Ga16Al16As31P (Fmm2), (010) surface | DFT-r2SCAN | surface energy 0.79 J/m2
monoclinic strontium zirconium oxide (Sr2Zr3O8) (C2/m) | GW (G0W0@r²SCAN) | computed E_g^dir 6.46 eV | QP weight at the VBM 0.77 | quasiparticle renormalization factor Z at the CBM 0.82 | bandgap calculated with spin–orbit coupling (SOC) 6.29 eV | computed smallest same-k valence-to-conduction gap with SOC 6.46 eV
orthorhombic Ag6AuZn intermetallic (Amm2) | DFT-r2SCAN | density of states at the Fermi energy 0.28 per eV per atom
Ag4AuTe5 (I4/m) | r²SCAN+rVV10 | wavelength at the reflectance minimum 490 nm | reflectance at the local minimum of the reflection spectrum 12 %
monoclinic C14H12CuN6NiO2 (C2/c) | DFT-HSE06 | computed E_g^dir 3.86 eV
monoclinic silver indium sulfide (Ag3InS3) (P2_1/c) | DFT-r2SCAN | average Bader charge of Ag 0.40 e | average Bader charge of In 1.33 e | average Bader charge of S -0.84 e
rhombohedral magnesium cobalt silicide (Mg2Co3Si) (R-3m) | DFT-r2SCAN | logarithmic derivative of the magnetic moment with respect to volume 0.88 | K 128 GPa
amorphous As–Te–Se (13 at.% As, 63 at.% Te and 24 at.% Se) | r²SCAN+rVV10 (remark: a learned potential made the glass; its conductivities tend to be high) | Cahill-Watson-Pohl minimum thermal conductivity at T = 300 K 0.23 W/m·K | high-temperature k_min from the Cahill model 0.24 W/m·K | longitudinal sound speed c_L 2.14 km s⁻¹ | shear sound velocity 1.16 km s⁻¹
monoclinic HfPd intermetallic (P2_1/m) | r²SCAN+SOC | density of electronic states g(E) within roughly 0.2 eV on either side of the Fermi level 0.582 states/eV per atom | average v_F 3.279 10⁵ m/s
cubic Cr4GeTe8 (F-43m) | r²SCAN+rVV10 | abs(m_spin) on Cr (SOC) 3.11 μB | abs(m_spin) on Te (SOC) 0.15 μB | net spin magnetic moment including spin–orbit interaction 11.56 μB per formula unit
trigonal aluminum indium tungsten oxide (AlInWO6) (P312) | DFT-r2SCAN | m_e* 1.09 mₑ
cubic InP(100) with an orthorhombic FeB(210) overlayer | r²SCAN+rVV10 | shortest nearest-neighbor distance across the interface 1.94 Å
tetragonal potassium scandium bismuth sulfide (K2Sc2Bi2S) (I4/mmm) | r²SCAN+rVV10 | formation energy from the elements -1.15 eV per atom
monoclinic BaMo2O4(PO4)2 (P2_1/c), free carriers (electrons) | r²SCAN+SOC (remark: The electrons are so heavy that they may hop rather than move in bands, which the calculation assumes) | maximum power factor per unit relaxation time (PF/τ) at 300 K 10 ×10¹⁰ W/(m K² s) | maximum power factor per unit relaxation time (PF/τ) at 600 K 13 ×10¹⁰ W/(m K² s) | maximum power factor per unit relaxation time (PF/τ) at 900 K 13 ×10¹⁰ W/(m K² s)
monoclinic lithium chromium niobium oxide (Li4CrNbO6) (C2) | r²SCAN+U | spacing between the uppermost valence band and the next one of like spin 0.00 eV
Y6Ge2Se3S (P-1), neutral Y vacancy (next to 1 Ge, 2 S and 3 Se), 36-atom cell, from the pure elements | r²SCAN+SOC (remark: doubtful: it includes the strain energy of another functional's geometry) | E_form 2.19 eV
TiMoS3Se (P3m1) | rVV10 | cell volume per atom 19.7 Å³/atom
monoclinic V2Pd8Sn intermetallic (C2/m) | DFT-r2SCAN | net magnetization 0.00 μ_B/atom
hexagonal MoAl5 intermetallic (P6_322) | EAM (force field) | cell volume per atom 17.0 Å³/atom [expt.: volume = 15.43 Å³/atom (diffraction)]
triclinic C12H10Dy2O16 (P-1) | r²SCAN+rVV10 (remark: 4f levels left out) | computed E_g 3.63 eV
amorphous HfZrYOx (Hf:Zr:Y = 63:27:10) | r²SCAN+rVV10 (remark: a learned potential made the glass; this method failed its lab check; its conductivities tend to be low) | κ_AF at 600 K 1.04 W/m·K
rock salt ErP, hole transport | DFT-HSE06 | maximum power factor per unit relaxation time (PF/τ) at 300 K 1.7 ×10¹⁰ W/(m K² s) | maximum power factor per unit relaxation time (PF/τ) at 600 K 5.8 ×10¹⁰ W/(m K² s) | maximum power factor per unit relaxation time (PF/τ) at 900 K 11 ×10¹⁰ W/(m K² s)
rhombohedral Ti3Ru4In intermetallic (R-3m) | DFT-r2SCAN | Ti 3d PDOS at E_F (states/eV/Ti atom) 0.55 | Ru 4d PDOS at E_F (states/eV/Ru atom) 0.47 | In 5s PDOS at E_F (states/eV/In atom) 0.088 | In 5p PDOS at E_F (states/eV/In atom) 0.41
rhombohedral strontium bismuth oxide (Sr8Bi10O27) (R-3) | DFT-r2SCAN | formation energy from the elements -1.80 eV per atom